| compound | symmetry | expt. | method | remark | result |
|---|---|---|---|---|---|
| SnPtLa | P6₃/mmc, hexagonal | - | DFT (r2SCAN) | - | mass density 10.03 g/cm³; E_hull (compound itself excluded from the hull) 86 meV atom⁻¹; E_coh per atom 5.36 eV per atom; DOS at EF 0.67 per eV per atom |
| Zn₃Sr₃As₄ | I4̄3d, cubic | - | hybrid DFT (HSE06) | - | theoretical direct band gap 1.08 eV |
| AlB₂As₃ | I4̄m2, tetragonal | - | PET-MAD-S 1.6 (machine-learned potential) | - | Voigt–Reuss–Hill shear modulus 77.25 GPa; isotropic Young's modulus in the Voigt–Reuss–Hill (VRH) scheme 183.8 GPa; elastic constant C11 198.2 GPa; elastic constant C12 27.38 GPa; elastic constant C13 60.27 GPa; elastic constant C33 200.2 GPa |
| LaO₃Cl | Pcca, orthorhombic | - | DFT (r2SCAN) | - | high-frequency dielectric constant ε∞ 3.59 |
| Ag | Fm3̄m, cubic | volume = 17.05 Å³/atom (293 K, diffraction) | DFT (r2SCAN) | - | cell volume per atom 17.3 Å^3/atom |
| Co₆TiTa | P6̄m2, hexagonal | - | DFT-PBE | - | electronic density of states near the Fermi level (within about 0.2 eV) 1.212 states/eV per atom |
| HgSr₂Li₂ | I4/mmm, tetragonal | - | DFT (r2SCAN) | - | theoretical energy gap 0.00 eV |
| LiLaCdP2 | Pmmm | - | DFT (LDA) | doubtful: it includes the strain energy of another functional's geometry | E_form -0.80 eV per atom |